| Formula | Symmetry | Case | Functional | Result | lab value |
|---|---|---|---|---|---|
| NdTe(100) [Fm-3m]/CdSe(10-10) [P63mc] interface | - | - | r²SCAN+rVV10 | shortest nearest-neighbor distance across the interface 2.86 Å; interfacial dipole -1.70 eV | - |
| Na2BaSi2O6 | No. 4 | - | an estimate of Ce³⁺'s light (PBEsol ΔSCF and a learned potential's force constants, scaled to measurement) | estimated Eem (Ce³⁺, 5d→4f) 3.64 eV | - |
| RaSnCl5F | No. 8 | - | DFT (PBEsol) | formation energy -1.85 eV per atom | - |
| ScSn | No. 63 | - | r2SCAN meta-GGA | transport spin polarization (negative if minority spins dominate) 0.00 %; smallest principal value of the plasma frequency tensor 2.52 eV; free-carrier plasma frequency along the direction where it is highest 5.09 eV; bulk resistivity times mean free path, ρ0λ 17.8 10⁻¹⁶ Ω m²; product of bulk resistivity and mean free path along the most favourable axis 9.3 10⁻¹⁶ Ω m²; ρλ along the worst axis 35.2 10⁻¹⁶ Ω m² | - |
| CuRhGeS4 | No. 74 | temperature: 300 K | r2SCAN meta-GGA | phononic part of the thermal conductivity 12 W/m-K; κ_lat without phonon-isotope scattering 12 W/m-K; lattice thermal conductivity κL for 100 nm grains 5.2 W/m-K; lattice contribution to the thermal diffusivity 5.5 mm²/s; CV 2.12 MJ/(m³ K); heat-capacity-weighted anharmonic phonon linewidth as a percentage of frequency 0.96 | - |
| Ba4BiAsO | No. 63 | - | r²SCAN+rVV10 | calculated band gap 0.89 eV | - |
| Mg2(SeO3)F2 | No. 62 | interstitial hydrogen | r²SCAN with HSE06 band edges | ε(+/0) − Ev 3.16 eV; Ec − ε(+/0) 3.65 eV; ε(0/-) − Ev 3.99 eV; Ec − ε(0/-) 2.82 eV | - |
| AsOCl | No. 14 | - | r²SCAN+rVV10 | calculated band gap 2.77 eV | - |
| Fe5Co6Ga | Cmmm | - | MACE-MPA-0 (machine-learned potential) | formation energy -0.11 eV per atom | - |
| F-43m AlP(110) on F-43m GaP(110) | - | - | r²SCAN+rVV10 with HSE06 band edges | valence band offset (film relative to the substrate) -0.66 eV; conduction band offset (film relative to the substrate) -0.61 eV | the interface of AlP with GaP (zincblende): valence band offset = 0.55 eV (GaP's edge is the higher) |
| Ni3Pd2Se8 | No. 12 | - | r2SCAN meta-GGA | Ni–Se nearest-neighbor distance 2.39 Å; Pd–Se nearest-neighbor distance 2.50 Å | - |
| CoGaB | No. 12 | - | r2SCAN meta-GGA | calculated band gap 0.00 eV | - |
| BaGaF5 | No. 19 | yttrium dopant on a barium site | r²SCAN with HSE06 band edges | free-to-bound emission linewidth at 300 K (hole capture in charge state -1) 0.88 eV | - |
| Li4V5O10 | No. 1 | - | r²SCAN+U | hole effective mass along a direction 22° from [1−1−1] 40 m_e | - |
| Ti4VGe3 | I4/mcm | - | r2SCAN meta-GGA | G 86.9 GPa; elastic modulus 217 GPa; Poisson's ratio 0.25; crystal density 6.20 g/cm^3; hydrostatic bulk modulus 144 GPa; elastic anisotropy index Aᵁ 0.42 | - |
| Cr(110) on a scheelite-structured LiYF4(112) substrate | - | - | r²SCAN+rVV10 | interface distance d_int 1.80 Å | - |